First-principles data

1. Ti6VGa in Amm2: r²SCAN elastic stiffness C44 56.1 GPa, elastic stiffness C55 14.3 GPa, elastic stiffness C66 67.0 GPa
2. Sr3Te2S in I4/mmm, Sm on Sr's site, site 4e at 0 0 0.34: r2SCAN+rVV10 with HSE06 band edges (remark: further charges may be stable; 4f levels left out) charge-state transition level (0/+1) referenced to the VBM 2.48 eV, charge-state transition level (0/+1) under the CBM 0.03 eV
3. Mg3GeN (110) in Pm-3m: r²SCAN work function φ 3.24 eV
4. wurtzite InAs in P63mc, uniaxial strain ε = +1% along [11-20]: GGA-PBEsol cell volume per atom 28.2 Å3/atom; vs lab value: unstrained InAs (F-43m): volume 27.79 Å³/atom (diffraction)
5. NaLiB2N2H10 in P-1: r2SCAN+rVV10 effective hole mass along a direction 2° from the a axis 1.0 m0, hole effective mass at 5° from the c* axis 18 m0, effective mass of holes at 11° to the ac-plane normal 32 m0
6. La3Ni8Al in R3m: r²SCAN volume-normalised absorption cross-section of a small spherical particle in water over 400–700 nm 13 μm²/μm³, volume-normalised absorption cross-section of a small spherical particle in water over 700–1350 nm 4.3 μm²/μm³
7. VCu4ZnAl2 in P4/mmm: r²SCAN Cu quadrupolar coupling constant C_Q (absolute value) 10.4 MHz, highest pure quadrupole resonance frequency of copper 5.22 MHz, Zn-site V_zz 2.37 ×10²¹ V/m², asymmetry parameter η of the Zn EFG tensor 0.05, Zn quadrupolar coupling constant C_Q (absolute value) 7.00 MHz, highest pure quadrupole resonance frequency of zinc 2.10 MHz
8. Sr2CuAu3Sn4 in P-4m2: r²SCAN ρ_calc 8.85 g/cm³
9. Ti2Ni in Cmcm, (110) surface, 8.5 Å film: OFR2 work function φ 3.86 eV
10. Ba7Rh(BO3)6 in R-3: r2SCAN shifted to the HSE06 gap RI (long-wavelength limit) 1.88, ε_inf 3.52, index of refraction at 589 nm 2.25, Δn(λ → ∞) 0.103, birefringence Δn at 589 nm 0.843, energy at which direct absorption first reaches 1 per micrometre 2.01 eV
11. chalcopyrite MgSiN2 in I-42d, at 600 K: r²SCAN lattice thermal conductivity along the a axis within a single 100 nm grain 18 W/m-K, lattice thermal conductivity along the b axis within a single 100 nm grain 18 W/m-K, c-axis lattice thermal conductivity of a single 100 nm grain 16 W/m-K
12. LiBa2UTe5 in Cmc21: r2SCAN+rVV10 (remark: One compound that might be among its lowest competing phases, BaUTe4 (from the Materials Project, space group C2/m, with 12 atoms in its primitive cell), went uncalculated, so the energy above the hull may be too low) energy above the hull (EAH) 66 meV/atom
13. Ga5PAsSb3 in R3m, uniaxial strain ε = +0.5% along [11-20]: PET-OMat-S (machine-learned potential) (remark: without LO-TO splitting) highest-frequency Γ mode without LO–TO splitting 328 cm-1
14. W3Ir5 in Cmmm: r²SCAN 5d orbital population per W atom (occupied states) 4.9, E_F-referenced center of mass of the occupied W 5d partial DOS -3.65 eV, 5d orbital population per Ir atom (occupied states) 7.8, E_F-referenced center of mass of the occupied Ir 5d partial DOS -3.98 eV
15. AuCrO2 in Cmcm: GGA-PBEsol bulk modulus K 180 GPa
16. Li2PmCoH8 in P-3m1: r²SCAN cell volume per atom 8.1 Å3/atom
17. HfVTe4 in P2/m: r2SCAN+rVV10 Hf 5d partial density of states at the Fermi level per eV per Hf atom 0.14, V 3d partial density of states at the Fermi level per eV per V atom 0.76, Te 5s partial density of states at the Fermi level per eV per Te atom 0.007, Te 5p partial density of states at the Fermi level per eV per Te atom 0.27
18. BiSc3N2 in P63/mmc: r²SCAN resistivity × MFP, worst axis 32.6 ×10⁻¹⁶ Ω m²
19. Nb2MoPd in P4/mmm: HSE06 bulk modulus K 211 GPa
20. Zr3HfCN3 in I4mm: MACE-MPA-0 (machine-learned potential) frequency of the lowest Γ-point optical mode (negative values denote imaginary frequencies) 131.3 cm-1
21. LaMnRuP2 in I-4m2: r²SCAN d ln M/d ln V 0.99, B 110 GPa
22. GaN, complex formed by a Ge-for-Ga substitution and a F interstitial (Ge_Ga–F_i): HSE06 charge-state transition level (0/+2) referenced to the VBM 0.21 eV, charge-state transition level (0/+2) under the CBM 2.99 eV
23. HgCo2S4 in Fd-3m: HSE06 computed minimum direct band gap 2.00 eV, computed E_gap with SO coupling 1.36 eV, computed SOC-corrected minimum direct gap 1.97 eV
24. SrPb2CrF8 in P-1: r2SCAN+U electron effective mass at 22° from [1−10] 0.73 m0, electron effective mass at 15° from [101] 0.80 m0, electron effective mass at 29° from [110] 1.1 m0
25. Al2SnS4 in Cccm: r²SCAN computed SOC-corrected minimum direct gap 2.18 eV
26. Ba8Sb5Br in I-4: r2SCAN+rVV10 energy above the hull (EAH) 0.0 meV/atom, E_coh 3.86 eV atom⁻¹, ρ_calc 5.24 g/cm³, formation enthalpy with spin-orbit coupling -1.485 eV atom⁻¹
27. ZrTe in P-6m2, electrons in the conduction band: r2SCAN + SOC (remark: The undoped crystal's own electrons and holes change the coefficient by 10 μV/K or more up to 10²⁰ per cm³ at 300 K, up to 10²¹ at 600 K and up to 10²¹ at 900 K, and the second set's often at heavier doping and lower temperature too. Those values, of which some even have their sign reversed, hang on the overlap, and on giving electrons and holes the same relaxation time. r2SCAN can close a real gap. HSE06 gives these bands no gap) thermopower at 600 K for a doping level of 1e+18 cm⁻³ 41 μV K⁻¹, thermopower at 600 K for a doping level of 1e+19 cm⁻³ 40 μV K⁻¹, thermopower at 600 K for a doping level of 1e+20 cm⁻³ 26 μV K⁻¹, thermopower at 600 K for a doping level of 1e+21 cm⁻³ -100 μV K⁻¹
28. YGa in Pm-3m: r²SCAN volume-normalised absorption cross-section of a small spherical particle in water over 400–700 nm 11 μm²/μm³, volume-normalised absorption cross-section of a small spherical particle in water over 700–1350 nm 3.0 μm²/μm³
29. CdLa2N2 in I4/mmm: PET-MAD-S 1.6 (machine-learned potential) (remark: doubtful: it relaxed to a cell whose proportions differ from the given one's by over 8%) bulk modulus K 67 GPa
30. gamma-TiH in P42/mmc: r²SCAN (remark: without LO-TO splitting) highest-frequency Γ mode without LO–TO splitting 1447 cm-1
31. melt-quenched amorphous 53.8Al2O3-33.8SiO2-12.3SrO (mol%): r2SCAN+rVV10 (remark: a learned potential made the glass) volumetric mass density 2.978 g/cm³, E 104.081 GPa, average cation coordination 4.458, average bond distance 1.863 Å, ΔE_f -3.163 eV atom⁻¹
32. Mg2NiAl3 in P63/mmc: HSE06 electronic density of states near the Fermi level (within about 0.4 eV) 0.264 states/eV per atom